First-principles data

formula; space group; system; method; driving force to decompose in water at pH 7 and 1.23 V [eV per atom]; share of its atoms other than O and H that dissolve or leave as gas at pH 7 and 1.23 V [%]; volume of the solids with oxygen that it turns into at pH 7 and 1.23 V, over its own
Hf2Al3; Fdd2; pH: 7; a Pourbaix diagram (r²SCAN, with tabulated energies of ions and oxides); 8.98; 0.00; 2.3
Be35RhO36; P3m1; pH: 7; a Pourbaix diagram (r²SCAN, with tabulated energies of ions and oxides); 0.08; 0.00; 1.0
Sc2BC2; I4/mmm; pH: 7; a Pourbaix diagram (r²SCAN, with tabulated energies of ions and oxides); 6.17; 60; 1.0